Computed values

[r2SCAN+rVV10] C2H3KN8O2 [P-1]: shortest N–H bond length = 1.01 angstrom, shortest O–N bond length = 1.25 angstrom, shortest C–N bond length = 1.31 angstrom, nearest-neighbour spacing d(N–N) = 1.31 angstrom, shortest K–O bond length = 2.72 angstrom
[r²SCAN] indium sulphide [Cc]: mean atomic volume = 26.4 Å3/atom; vs lab value: In2S3 (R-3c): volume = 21.83 Å³/atom (diffraction)
[r²SCAN] CsCu3O2 [P-3m1]: dE_g/dP = 57.5 meV/GPa, calculated hydrostatic deformation potential of the gap (dE_g/dlnV) = -1.15 eV, calculated volume deformation potential of the minimum direct band gap = -1.17 eV, incompressibility K = 19.9 GPa
[r²SCAN] ScTiAs [P4/nmm]: logarithmic derivative of the magnetic moment with respect to volume = 2.85, incompressibility K = 115 GPa
[GGA-PBEsol] Ni8Li3Cu [P-3m1]: Hill-averaged Poisson ratio = 0.300, longitudinal wave velocity of the polycrystalline aggregate = 5.598 km s⁻¹, transverse elastic wave velocity in the polycrystal = 2.990 km s⁻¹, Debye temperature from elastic wave velocities = 451.9 K
[r²SCAN] Co8Zn [I4/mmm] (remark: metallic, and in good metals electrons carry most of the heat): ratio of bulk to shear moduli (K/G) = 2.20, longitudinal sound velocity = 5.95 km s⁻¹, shear-wave speed cs = 3.17 km s⁻¹, vm = 3.54 km s⁻¹, θ_Debye = 473 K, minimum lattice thermal conductivity κ_min = 1.4 W/mK
[r²SCAN] Mg2RhIrSn4 [Amm2]: 4d orbital population per Rh atom (occupied states) = 8.6, centroid of the occupied Rh 4d PDOS (EF = 0) = -2.77 eV, 5d orbital population per Ir atom (occupied states) = 8.3, centroid of the occupied Ir 5d PDOS (EF = 0) = -2.92 eV, 5s orbital population per Sn atom (occupied states) = 1.4, centroid of the occupied Sn 5s PDOS (EF = 0) = -7.89 eV
[r2SCAN + spin-orbit coupling] Ba2CaPd3O6 [Fmmm], n-type carriers: 300 K Seebeck coefficient when doped to 1e+18 carriers per cubic centimeter = -741 μV K⁻¹, 300 K Seebeck coefficient when doped to 1e+19 carriers per cubic centimeter = -542 μV K⁻¹, 300 K Seebeck coefficient when doped to 1e+20 carriers per cubic centimeter = -344 μV K⁻¹, 300 K Seebeck coefficient when doped to 1e+21 carriers per cubic centimeter = -149 μV K⁻¹